Calculated properties

- CuVO3 [Im-3], +1.6% biaxial strain in the (111) plane, other dimensions held: r2SCAN meta-GGA mean distance to the nearest neighbour 1.956 Å, shortest distance from Cu to its first shell of neighbours 1.970 Å, longest distance from Cu to its first shell of neighbours 2.598 Å
- ordered Cd0.75Zn0.25O [Cmmm, orthorhombic], CB electrons: r2SCAN with spin–orbit coupling (remark: The undoped crystal's own electrons and holes change the coefficient by 10 μV/K or more up to 10¹⁸ per cm³ at 300 K, up to 10¹⁹ at 600 K and up to 10¹⁹ at 900 K, and the second set's often at heavier doping and lower temperature too. Those values hang on the gap, and on giving electrons and holes the same relaxation time. r2SCAN usually makes a gap too narrow. HSE06 gives these bands a gap of 0.92 eV) Seebeck coefficient at 600 K (doping 1e+18 per cm³) -54 μV/K, Seebeck coefficient at 600 K (doping 1e+19 per cm³) -91 μV/K, Seebeck coefficient at 600 K (doping 1e+20 per cm³) -53 μV/K
- KBiHf2O6 [R3, rhombohedral]: LDA+U volume 13 Å³ per atom
- K2Zn3O4 [C2/c, monoclinic]: r2SCAN meta-GGA highest phonon frequency 641 cm-1, mean phonon frequency 263 cm-1, Debye temperature of the mean phonon frequency 504 K, widest phonon gap 0 cm-1, zero point energy 48.9 meV/atom, isochoric specific heat at 298 K 0.565 J/(g K)
- Ba2VO2F5 [P-1, triclinic], hole transport: r2SCAN with spin–orbit coupling (remark: The holes are so heavy that they may hop rather than move in bands, which the calculation assumes) Seebeck coefficient at 300 K (doping 1e+18 per cm³) 749 μV/K, Seebeck coefficient at 300 K (doping 1e+19 per cm³) 551 μV/K, Seebeck coefficient at 300 K (doping 1e+20 per cm³) 351 μV/K, Seebeck coefficient at 300 K (doping 1e+21 per cm³) 144 μV/K
- CsLaFeZr6Cl18 [P-31c, trigonal]: r2SCAN+rVV10 hole mass (along c) 26 m_e
- La2PdGa2 [C2/m, monoclinic]: r2SCAN meta-GGA states at the Fermi level per eV per atom of its element (La 5d) 0.48, states at the Fermi level per eV per atom of its element (La 4f) 0.061, states at the Fermi level per eV per atom of its element (Pd 4d) 0.089, states at the Fermi level per eV per atom of its element (Ga 4s) 0.016, states at the Fermi level per eV per atom of its element (Ga 4p) 0.20
- orthorhombic Sb2Se3 [Pnma, orthorhombic]: r2SCAN+rVV10 formation energy -0.2 eV per atom; vs observed: formation enthalpy = -128 kJ/mol, or -0.265 eV per atom (at 298.15 K, by direct synthesis calorimetry)
- (111) PtAlSi surface [F-43m, cubic], Al-terminated, with Pt beneath and, on the other side, Si-terminated, with Pt beneath: r2SCAN meta-GGA mean surface energy 1.28 J/m², mean tensile surface stress averaged over directions 0.1 N/m
- RbSeO2F [P21/m]: HSE06 hybrid DFT theoretical band gap 5.2 eV
- VNb2Mo4 [R3m, rhombohedral]: HSE06 hybrid DFT theoretical band gap 0.0 eV
- RhPtZn3Sn2 [P63/mmc, hexagonal]: r2SCAN meta-GGA states at Fermi level with spin-orbit coupling 0.33 per eV per atom